compound	space group	case	experimental value	method	remark	result
SnSr4Se5	I4, #79	valence-band holes	-	HSE06 + spin-orbit coupling	-	thermoelectric power at 300 K and a carrier density of 1e+18 cm⁻³ 611 μV K⁻¹; thermoelectric power at 300 K and a carrier density of 1e+19 cm⁻³ 413 μV K⁻¹; thermoelectric power at 300 K and a carrier density of 1e+20 cm⁻³ 214 μV K⁻¹; thermoelectric power at 300 K and a carrier density of 1e+21 cm⁻³ 23 μV K⁻¹
In4CdI6	P4/mnc, #128	-	-	r²SCAN+rVV10	-	G-modulus 10.4 GPa; tensile modulus 26.3 GPa; Poisson's ratio ν 0.26; crystal density 5.66 g/cc; bulk modulus −V(∂P/∂V) 18.5 GPa; A^U 0.64
chalcopyrite AlAgTe2	-	biaxial ε∥ = -3%, (100) plane	unstrained AlAgTe2 (I-42d): band gap 2.35 eV	r2SCAN	-	calculated Eg 1.75 eV
AuPt3	R-3m, #166	-	-	r2SCAN	-	R(450 nm) 67 %; R(550 nm) 71 %; R(633 nm) 74 %; R(650 nm) 74 %
TaNaSe2	P-6m2, #187	-	-	HSE06	doubtful: it includes the strain energy of another functional's geometry	E_f -1.06 eV per atom
Tc6Rb4S13	C2/c, #15	-	-	r2SCAN	-	bulk modulus 28 GPa
Al4Mo3Ge2	C2, #5	-	-	r2SCAN	-	Re(ε) at 633 nm 10; ε2 at 633 nm 16
KTlF2	R-3m, #166	-	-	HSE06+BSE	-	binding energy Eb of the lowest-energy direct exciton 1.091 eV; spectral position of the lowest-energy bright exciton 3.641 eV; 589 nm refractive index with excitonic contributions included 2.008
Fe3Pd5	Cmmm	-	-	r2SCAN	-	volume per atom 14.1 Å^3/atom
Zn3Ir2Y2	C2/m, #12	-	-	r2SCAN	-	density of states at the Fermi level with spin-orbit coupling 0.46 per eV per atom; cohesive energy including spin-orbit coupling 4.26 eV per atom
AcSrB12	Fm-3m, #225	-	-	r2SCAN	-	avg. Bader charge (Sr) 1.50 e; avg. Bader charge (Ac) 1.95 e; avg. Bader charge (B) -0.29 e
BeNbSi	Pnma, #62	-	-	r2SCAN	-	volume per atom 12.6 Å^3/atom
Au(111) bonded to rutile-structured OsO2(101)	-	-	-	r²SCAN+rVV10	-	interfacial work of separation 1.23 J/m2; work of adhesion Wad (at most 2γ_metal) 1.23 J/m2; θc 90 °; interface distance d_int 2.09 Å
beta-AuSe	C2/m	-	band gap 0.7 eV (β, bulk)	optB86b-vdW	-	calculated Eg 0.00 eV
BaSrRhO3	C2/m	-	-	r2SCAN	-	ωp 2.29 eV; RMS Fermi velocity 4.83 ×10⁵ m/s; resistivity–mean free path product (ρλ) 47.1 ×10⁻¹⁶ Ω m²; ħω_p,min 0.18 eV; largest principal plasma frequency 3.93 eV; figure of merit ρλ along the optimal transport axis 16.1 ×10⁻¹⁶ Ω m²
CdCa2Te3	P-3m1, #164	-	-	r²SCAN+D4	-	harmonic mean of the directional hole effective masses 0.430 m₀
Al3Ni8B	P422, #89	-	-	MACE-MPA-0 (machine-learned potential)	-	volume per atom 11.5 Å^3/atom
AlYO3 perovskite	-	Mn dopant on an Y site, defect formation energy minimized over growth conditions	-	r²SCAN with HSE06 band edges	-	formation energy at the VBM for charge state +1 0.25 eV; formation energy at the VBM for charge state -1 4.18 eV; formation energy at the VBM for charge state -2 11.31 eV
OsF5	P21/c, #14	-	-	r²SCAN+rVV10	-	5d orbital population per Os atom (occupied states) 5.0; occupied Os 5d band center relative to the valence band maximum -4.44 eV; 2p orbital population per F atom (occupied states) 5.4; occupied F 2p band center relative to the valence band maximum -4.32 eV
Sc6TeSe3S2	C2/m, #12	-	-	r2SCAN	-	Sc 3d PDOS at EF (states/eV/Sc atom) 1.00; Te 5s PDOS at EF (states/eV/Te atom) 0.006; Te 5p PDOS at EF (states/eV/Te atom) 0.056; Se 4p PDOS at EF (states/eV/Se atom) 0.073; S 3p PDOS at EF (states/eV/S atom) 0.054
Zn3FeSc2	R-3m, #166	-	-	r2SCAN	-	lightness (L*) 78; CIELAB a* 1; b* value 7; chroma C* 7
C11H10MoNO4Pt	P-1, #2	-	-	r²SCAN+rVV10	-	5d orbital population per Pt atom (occupied states) 8.8; occupied Pt 5d band center relative to the valence band maximum -2.60 eV; 2p orbital population per C atom (occupied states) 2.6; occupied C 2p band center relative to the valence band maximum -5.77 eV; 2p orbital population per O atom (occupied states) 4.4; occupied O 2p band center relative to the valence band maximum -6.37 eV
Mg2CaAs2	P-3m1, #164	(10-12)-oriented surface, terminated by As over Mg	-	r2SCAN	-	surface energy σ 0.83 J/m2
Hf4ScN5	I4/m, #87	-	-	r2SCAN	-	unscreened plasma energy of the conduction electrons 7.84 eV; smallest principal value of unscreened ħω_p 7.58 eV; lowest bulk plasmon energy 3.12 eV; spectral width of the transmission window above the plasmon 0.19 eV; negative of the ratio of the real to the imaginary part of the permittivity at 633 nm 9.2; solar absorptance αs (opaque) 12 %